TASK gives Co₂SbAsS₂ (P2₁) a theoretical direct gap E_g,dir of 1.059 eV.
r2SCAN+D3(BJ) predicts that 1T-NbSe2 (P-3m1) (+0.75% uniaxial strain along [1-100]) (remark: without LO-TO splitting) has a highest Γ-point phonon frequency of 309 1/cm.
r2SCAN+rVV10 predicts that ThCl4 (I41/a) has a root-mean-square displacement of thorium along the c axis at 298 K of 0.092 Å, an rms thermal displacement of Th atoms normal to the c axis at 298 K of 0.110 Å, a root-mean-square displacement of chlorine along the c axis at 298 K of 0.122 Å and an rms thermal displacement of Cl atoms normal to the c axis at 298 K of 0.131 Å.
r2SCAN+rVV10 gives C₆H₁₇Cl₃GeO₂P₂ (P1̄) an energy above the hull (EAH) of 10 meV per atom, a cohesive energy of 3.98 eV atom⁻¹ and a density ρ of 1.70 g/cm³.
r2SCAN+rVV10 gives Rb₃AsS₃ (P2₁3) a S NQCC (absolute value) of 28.9 MHz and a highest NQR transition frequency for S of 14.5 MHz.
r2SCAN+rVV10 predicts that C₄H₁₄MnN₈O₆ (P1̄) has an atomic volume of 9.3 Å³/atom. In the lab, it shows a volume of 9.39 Å³/atom (293 K, diffraction).
r2SCAN gives BaGeReO₆ (P312) a theoretical minimum direct band gap of 1.00 eV and a theoretical E_g^SOC of 0.67 eV.
r2SCAN+U predicts that Sr₂NiZrO₆ (Fm3̄m) has a nearest-neighbour bond length d(Ni–O) of 1.87 Å, a nearest-neighbour bond length d(Zr–O) of 2.06 Å and a nearest-neighbour bond length d(Sr–O) of 2.77 Å.
r2SCAN predicts that MoMn4Zn (F-43m) has a second-order elastic constant C11 of 220 GPa, a second-order elastic constant C12 of 75.4 GPa and a second-order elastic constant C44 of 91.9 GPa.
HSE06 gives Ga₇As₆Sb (Cm) a theoretical max. energy gap near E_F of 0.848 eV and a theoretical E_gap (HOMO-LUMO) of 0.848 eV.
r2SCAN+rVV10 gives hexagonal BN (0001) on cubic BP (110), lattice match 3 a work of separation per unit area of 0.311 J/m², a shortest interatomic distance across the interface of 3.32 Å and a dipole potential step across the interface of -0.338 eV.
r2SCAN gives Y₄PS₃ (Pm3̄m) a CIE 1976 lightness of 68, a redness (a*) of 33, a CIE 1976 b* coordinate of 51 and a CIE 1976 a,b chroma of 60.
HSE06 predicts that LaCu₂O₄ (C2/c) has a high-frequency dielectric constant of 5.81, a refraction index of 2.41, a birefringence δ of 0.544, a below-gap reflectance of 0.171 and an electronic contribution to the polarizability of 12.4 Å³ per formula unit.
r2SCAN predicts that SmZrF₇ (P2₁/c) (300 K) has a median mean free path of heat carriers of 17 nm, a thermal-conductivity-weighted median phonon group velocity of 2.7 km s⁻¹ and a median phonon lifetime (heat-carrying modes) of 6.5 ps.
HISS predicts that B substituting for C in Sc8C3Se3O (R-3m) (1 in 6) has a DOS within ~0.4 eV of E_F of 0.248 states/eV per atom.
r2SCAN+rVV10 gives Cs₂Ag₂HfS₄ (C222) a theoretical E_g of 2.54 eV.
r2SCAN+rVV10 predicts that Fr₂Ni₃Se₄ (Fmmm) has a theoretical E_g of 0.85 eV.
r2SCAN predicts that BaPtSn₃ (I4mm) (remark: metallic, and in good metals electrons carry most of the heat) has a Wiedemann–Franz electronic thermal conductivity at 300 K of 34 W/m-K, a bulk-to-shear modulus ratio of 2.18, a longitudinal sound velocity of 3.62 km s⁻¹, a transverse speed of sound of 1.93 km s⁻¹, a Debye sound velocity v_D of 2.16 km s⁻¹, a Θ_D of 214 K and a minimal lattice thermal conductivity (k_min) of 0.46 W/m-K.
LDA gives ScHfMo₄ (F4̄3m) (at 5 GPa) a DOS within ~0.2 eV of E_F of 0.703 states/eV per atom.
perturbation theory (r2SCAN) gives GaAsSe₄ (I4̄) (temperature: 900, bands: hse06, carriers: electrons, doping: 19) a high-frequency dielectric constant used as input to AMSET of 7.7.
r2SCAN gives Ti₆WRh₅ (Cmmm) a second-order elastic constant C11 of 283 GPa, a second-order elastic constant C12 of 149 GPa, a second-order elastic constant C13 of 184 GPa, a second-order elastic constant C22 of 285 GPa, a second-order elastic constant C23 of 182 GPa and a second-order elastic constant C33 of 256 GPa.
r2SCAN gives Hf₆VAs₂ (P6̄2m) a mean Bader basin volume V_Bader of Hf of 17.3 Å3, a mean Bader basin volume V_Bader of V of 19.6 Å3 and a mean Bader basin volume V_Bader of As of 24.6 Å3.
r2SCAN predicts that Y₉ZnGa₂ (Cmmm) has a DOS within ~0.4 eV of E_F of 1.114 states/eV per atom.
r2SCAN+rVV10 predicts that C₁₀H₁₂Cl₂N₂Si (C2/c) has a bulk-to-shear modulus ratio of 4.60, a longitudinal sound velocity of 3.39 km s⁻¹, a transverse speed of sound of 1.39 km s⁻¹, a Debye sound velocity v_D of 1.57 km s⁻¹, a Θ_D of 213 K and a minimal lattice thermal conductivity (k_min) of 0.71 W/m-K.